Calculated properties

compound; space group; system; functional; remark; calculated band-gap energy [eV]; experimental value
RhIn2; I4/mcm; (101) surface, 6.4 Å film; HSE06 hybrid DFT; -; 0.00; -
alpha-quartz-type GaAsO4; P3121; -; HSE06 hybrid DFT; -; 5.41; -
BaZnF4; Cmc21; -; GW (G₀W₀@r²SCAN); -; 8.95; -
Li2Se3Sn2; #12; -; HSE06 hybrid DFT; -; 0.45; -
C3N6Yb2; #167; -; HSE06 hybrid DFT; -; 3.31; -
matteuccite (NaHSO4·H2O); -; -; HSE06 hybrid DFT; -; 7.46; -
ordered Hf1.5Ti0.5Pd; #99; -; HSE06 hybrid DFT; -; 0.00; -
MgCd2S3; P-3m1; -1% biaxial strain in the (0001) plane; r2SCAN meta-GGA; -; 1.37; -
Cu3Ta; #194; -; HSE06 hybrid DFT; -; 0.00; -
Al3As2Sb; #36; on the lattice of Ga3As2Sb; DFT-LDA; -; 1.15; -
SrCa2Se3; P-3m1; -; HSE06 hybrid DFT; -; 3.00; -
double perovskite AlCa2NbO6; -; -; HSE06 hybrid DFT; -; 5.18; -
BiK2Mg2Sb; #99; -; DFT-LDA; -; 0.94; -
Y2NiRh2Si3; Amm2; -; HSE06 hybrid DFT; -; 0.00; -
ordered Zn0.5Hg0.5Se; #11; on the lattice of ZnHgS2; r²SCAN+rVV10; -; 0.65; -
C7H3NO4Zn; #33; -; HSE06 hybrid DFT; -; 4.64; -
AgCaLaS3; #63; -; HSE06 hybrid DFT; -; 2.63; -
Nb3Ru; #63; +1% biaxial strain in the (001) plane; WC; -; 0.00; -
VClBr3; Pmn21; at 3 GPa; HSE06+D3(BJ); -; 1.77; -
ClLaSe; #62; -; GW (G₀W₀@r²SCAN); -; 2.58; -
Y6GeSi2S3; C2/m; -; HSE06 hybrid DFT; -; 0.00; -
CuKNaP; #11; -; HSE06 hybrid DFT; -; 1.50; -
KLiTe3Ti; #11; -; HSE06 hybrid DFT; -; 0.51; -
CaIrO6Zn2; #15; -; HSE06 hybrid DFT; -; 1.67; -
CaPd3Se4; #223; -; HSE06 hybrid DFT; -; 0.00; -
C10H14CrN2NaO8; C2/c; -; r²SCAN+rVV10; -; 3.50; -
AgMnS2; #194; -; HSE06 hybrid DFT; doubtful; 0.88; -
Sb4O5Cl2; P21/c; -; HSE06 hybrid DFT; -; 3.52; band gap 3.4 eV (powder, UV-vis absorption edge)
MnNb2; #164; -; rSCAN; -; 0.00; -
BiCu3F12K2; #166; -; HSE06 hybrid DFT; -; 0.00; -
F3PdTl; #221; -; HSE06 hybrid DFT; -; 3.45; -
Mg3MnO4; #221; -; HSE06 hybrid DFT; -; 3.55; -